Simulation summary

CNH6F (R3m), +1% biaxial strain in the (0001) plane
functional: PBEsol+D3(BJ)
remark: without LO-TO splitting
highest phonon wavenumber at q = 0 (without LO–TO splitting): 3013 1/cm

orthorhombic V₆WMo₅ (Immm)
functional: r2SCAN meta-GGA
real relative permittivity (n² − k²) at 633 nm: -0.50
imaginary part of the dielectric function at 633 nm: 27

monoclinic Ac(CN₂)F (P2₁/m)
functional: r2SCAN meta-GGA
mean net atomic charge of Ac from Bader analysis: 2.38 e
mean net atomic charge of C from Bader analysis: 1.74 e
mean net atomic charge of N from Bader analysis: -1.64 e
mean net atomic charge of F from Bader analysis: -0.84 e

tetragonal SrLa₂Ag (P4mm)
functional: r²SCAN+SOC
electronic density of states near the Fermi level (within about 0.4 eV): 1.156 states/eV per atom

tetragonal CsTiF₄ (P4/nmm), at T = 300 K
functional: r²SCAN+U
100 × F_cubic/F_harmonic at classical thermal displacements: 23
100 × τ_4ph⁻¹/τ_total⁻¹ for heat-carrying modes: 19
off-diagonal contribution to lattice thermal conductivity in percent: 34

L12 Pt₃Sn
functional: r2SCAN meta-GGA
V/N: 16.3 Å³ per atom
observed: volume = 16.00 Å³/atom (diffraction)

hexagonal CoRu₃ (P6₃/mmc)
functional: r²SCAN + SOC
orbital moment μ_L of Co for spins parallel to the c axis: 0.056 μB
Co orbital moment for magnetization along [210]: 0.048 μB

cubic CsPbF₃ (Pm-3m), p-type carriers
functional: HSE06 + SOC
thermopower at 900 K for a doping level of 1e+18 cm⁻³: 500 μV/K
thermopower at 900 K for a doping level of 1e+19 cm⁻³: 305 μV/K
thermopower at 900 K for a doping level of 1e+20 cm⁻³: 132 μV/K

tetragonal YAu₂Zn₂ (I4/mmm)
functional: r2SCAN meta-GGA
D(E_F): 0.42 per eV per atom

MnP-type PdGe
functional: BEEF-vdW
formation enthalpy: -0.39 eV/atom

tetragonal NaAgFeF₆ (P4₂nm)
functional: r²SCAN+U
net spin moment: 0.44 μB/atom

tetragonal Sr₂CuMnO₃S (P4/nmm), dilute limit of Al doping
functional: r2SCAN meta-GGA
remark: it replaces Mn; with a chemical potential of -2.03 eV for the replaced atom
solution energy relative to the elemental solute: -4.75 eV

KLiMnO2 (C2/m)
functional: r²SCAN+U shifted to the HSE06 gap
index of refraction along a at a wavelength of 589 nm: 1.82
refractive index for 589 nm light polarised at an angle of 3° to the b-axis: 1.84
refractive index at 589 nm for light polarized nearly perpendicular to the ab plane: 1.84

orthorhombic LaAu₂As₂ (Cmcm)
functional: r2SCAN meta-GGA
unscreened free-carrier plasma energy ħω_p: 4.31 eV
lowest of the three principal unscreened plasma energies: 1.86 eV
energy of the lowest plasmon mode: 13.01 eV
total solar absorptance of an opaque surface: 45 %
T_lum (film thickness 10 nm): 27 %
hyperbolic window width: 0.48 eV

WC-type NbN (P-6m2), -2% uniaxial strain along [11-20]
functional: DFT (PBEsol)
lowest zone-centre optic mode frequency (negative when imaginary): 532.0 1/cm

ScNbO4 (I41/a)
functional: BLYP
remark: doubtful: it includes the strain energy of another functional's geometry
total energy with respect to the P-4m2 structure: -114.1 meV/atom